r²SCAN predicts that Ca3Au4Sn (R-3m) has a shear modulus of 16.3 GPa, a Young's modulus of 45.0 GPa, a lateral contraction ratio ν of 0.38, a D_calc of 9.44 g/cm3, a bulk modulus under hydrostatic loading of 61.6 GPa and a Ranganathan–Ostoja-Starzewski anisotropy index of 0.55. r²SCAN gives CuBa2PoO6 (#225) a shear modulus of 61.0 GPa, a Young's modulus of 158 GPa, a lateral contraction ratio ν of 0.30, a D_calc of 7.59 g/cm3, a bulk modulus under hydrostatic loading of 129 GPa and a Ranganathan–Ostoja-Starzewski anisotropy index of 0.68. r²SCAN predicts that InAu3 (#139) has a shear modulus of 18.0 GPa, a Young's modulus of 51.7 GPa, a lateral contraction ratio ν of 0.43, a D_calc of 15.9 g/cm3, a bulk modulus under hydrostatic loading of 128 GPa and a Ranganathan–Ostoja-Starzewski anisotropy index of 0.50. r²SCAN predicts that CoMn4Ta5 (#123) has a shear modulus of 120 GPa, a Young's modulus of 310 GPa, a lateral contraction ratio ν of 0.29, a D_calc of 13.8 g/cm3, a bulk modulus under hydrostatic loading of 246 GPa and a Ranganathan–Ostoja-Starzewski anisotropy index of 0.24. r²SCAN gives Nb2CuNaS4 (#156) a shear modulus of 53 GPa and a Young's modulus of 134 GPa. r²SCAN predicts that SnIn2MgN4 (#31) has a shear modulus of 61 GPa and a Young's modulus of 160 GPa. r²SCAN gives IrNdBa2O6 (#225) a shear modulus of 62.2 GPa, a Young's modulus of 163 GPa, a lateral contraction ratio ν of 0.31, a D_calc of 7.60 g/cm3, a bulk modulus under hydrostatic loading of 145 GPa and a Ranganathan–Ostoja-Starzewski anisotropy index of 1.4. r²SCAN gives Sr9Sn3O2 (P-3m1) a shear modulus of 32.4 GPa, a Young's modulus of 76.0 GPa, a lateral contraction ratio ν of 0.17, a D_calc of 4.57 g/cm3, a bulk modulus under hydrostatic loading of 38.5 GPa and a Ranganathan–Ostoja-Starzewski anisotropy index of 0.04. r²SCAN predicts that Al5GaNi6 (#65) has a shear modulus of 78.6 GPa, a Young's modulus of 206 GPa, a lateral contraction ratio ν of 0.31, a D_calc of 6.55 g/cm3, a bulk modulus under hydrostatic loading of 177 GPa and a Ranganathan–Ostoja-Starzewski anisotropy index of 2.1. r2SCAN+rVV10 predicts that Rb2Mo(O2)4 (P21/c) has a shear modulus of 12 GPa and a Young's modulus of 32 GPa. r²SCAN gives V8Ta3Zr (#156) a shear modulus of 33.1 GPa, a Young's modulus of 94.0 GPa, a lateral contraction ratio ν of 0.42, a D_calc of 9.44 g/cm3, a bulk modulus under hydrostatic loading of 191 GPa and a Ranganathan–Ostoja-Starzewski anisotropy index of 0.20. r²SCAN gives Ni3ZnC (Pm-3m) a shear modulus of 61.9 GPa, a Young's modulus of 169 GPa, a lateral contraction ratio ν of 0.37, a D_calc of 8.10 g/cm3, a bulk modulus under hydrostatic loading of 214 GPa and a Ranganathan–Ostoja-Starzewski anisotropy index of 1.8. r²SCAN gives BiCaO3 (#14) a shear modulus of 55.5 GPa, a Young's modulus of 145 GPa, a lateral contraction ratio ν of 0.31, a D_calc of 6.87 g/cm3, a bulk modulus under hydrostatic loading of 123 GPa and a Ranganathan–Ostoja-Starzewski anisotropy index of 0.39. r2SCAN+U+rVV10 predicts that fingerite (V6Cu11O26) has a shear modulus of 46 GPa and a Young's modulus of 117 GPa. GGA-PBEsol predicts that BiIn2As (#122) has a shear modulus of 20 GPa and a Young's modulus of 52 GPa. r²SCAN gives NbPt6Sn (P4/mmm) a shear modulus of 69.4 GPa, a Young's modulus of 189 GPa, a lateral contraction ratio ν of 0.36, a D_calc of 17.9 g/cm3, a bulk modulus under hydrostatic loading of 233 GPa and a Ranganathan–Ostoja-Starzewski anisotropy index of 0.21. GGA-PBEsol gives SnPa15N16 (#229) a shear modulus of 81 GPa and a Young's modulus of 216 GPa. r²SCAN predicts that Pd4LaCsSi4 (#123) has a shear modulus of 24 GPa and a Young's modulus of 60 GPa. r²SCAN predicts that MgRbBO3 (#198) has a shear modulus of 27.3 GPa, a Young's modulus of 71.5 GPa, a lateral contraction ratio ν of 0.31, a D_calc of 3.36 g/cm3, a bulk modulus under hydrostatic loading of 61.9 GPa and a Ranganathan–Ostoja-Starzewski anisotropy index of 0.10. r²SCAN predicts that RhSb3 (Im-3) has a shear modulus of 60 GPa and a Young's modulus of 149 GPa. r2SCAN+rVV10 predicts that rhombohedral BS has a shear modulus of 49 GPa and a Young's modulus of 115 GPa. r²SCAN gives Ir3Ca2Si5 (#15) a shear modulus of 79.6 GPa, a Young's modulus of 203 GPa, a lateral contraction ratio ν of 0.28, a D_calc of 8.01 g/cm3, a bulk modulus under hydrostatic loading of 152 GPa and a Ranganathan–Ostoja-Starzewski anisotropy index of 0.15. r²SCAN gives Sn4Ga2Mn6Tm (#191) a shear modulus of 55 GPa and a Young's modulus of 130 GPa. In experiments on Fe2BaSe3 (Pnma), the bulk modulus is 33 GPa (powder, synchrotron X-ray diffraction in a diamond anvil cell with helium). r2SCAN+rVV10 predicts that Fe2BaSe3 (#26) has a shear modulus of 20.1 GPa, a Young's modulus of 51.8 GPa, a lateral contraction ratio ν of 0.29, a D_calc of 5.44 g/cm3, a bulk modulus under hydrostatic loading of 38.9 GPa and a Ranganathan–Ostoja-Starzewski anisotropy index of 0.31.